{"formula": "orthorhombic La-Cu-Ag compound La₃CuAg", "sg": "Cmcm, no. 63", "xc": "r²SCAN", "volume [Å³/atom]": 28.7}
{"formula": "monoclinic gallium aluminum telluride (GaAl₂Te₃)", "sg": "C2/m, no. 12", "xc": "HSE06+D3(BJ)", "volume [Å³/atom]": 29.1}
{"formula": "pyrochlore Ho₂V₂O₇", "xc": "r2SCAN+U+rVV10", "volume [Å³/atom]": 11.2}
{"formula": "monoclinic C₄HN₅", "sg": "P2₁/c, no. 14", "case": "pressure: 6 GPa", "xc": "r2SCAN+D3(BJ)", "volume [Å³/atom]": 9.9, "experiment": "C4HN5 (P21/c) at ambient pressure: volume 12.72 Å³/atom (200 K, diffraction)"}
{"formula": "monoclinic CsTaAs₂O₈", "sg": "C2/m, no. 12", "case": "-0.5% (010) biaxial strain", "xc": "r²SCAN", "volume [Å³/atom]": 17.8}
{"formula": "Na6MnF12", "sg": "P-1", "xc": "r2SCAN+U", "volume [Å³/atom]": 13.1}
{"formula": "cubic Hf-Ni-Ru-Al compound HfNiRuAl", "sg": "F-43m, no. 216", "xc": "r²SCAN", "volume [Å³/atom]": 14.6}
{"formula": "tetragonal barium magnesium indium germanide (BaMgInGe₂)", "sg": "I-4m2, no. 119", "xc": "r²SCAN", "volume [Å³/atom]": 25.6}
{"formula": "triclinic hafnium zirconium molybdenum oxide (HfZrMo₂O₁₀)", "sg": "P-1, no. 2", "xc": "r²SCAN", "volume [Å³/atom]": 16.3}
{"formula": "orthorhombic Fe-Pt-Ni compound Fe₆Pt₅Ni", "sg": "Immm, no. 71", "case": "+2% (100) biaxial strain", "xc": "SevenNet-0 (machine-learned potential)", "volume [Å³/atom]": 13.6}
{"formula": "trigonal gadolinium gold oxide (GdAu₃O₆)", "sg": "P-3, no. 147", "xc": "HSE06", "volume [Å³/atom]": 13.7}
{"formula": "monoclinic gallium hafnium nitride (GaHf₆N₃)", "sg": "P2₁/m, no. 11", "xc": "r²SCAN", "volume [Å³/atom]": 15.3}
{"formula": "rhombohedral yttrium zinc telluride (Y₂ZnTe)", "sg": "R-3m, no. 166", "xc": "optB86b-vdW", "volume [Å³/atom]": 26.8}
{"formula": "cubic Sc-V-Ru compound ScVRu₂", "sg": "Fm-3m, no. 225", "xc": "r²SCAN", "volume [Å³/atom]": 14.6}
{"formula": "tetragonal magnesium zinc oxide (MgZn₂O₃)", "sg": "I-4m2, no. 119", "xc": "r²SCAN", "volume [Å³/atom]": 11.8}
{"formula": "rhombohedral Pb₄SnSe₃Te₂", "sg": "R3m, no. 160", "xc": "PBEsol", "volume [Å³/atom]": 29.9}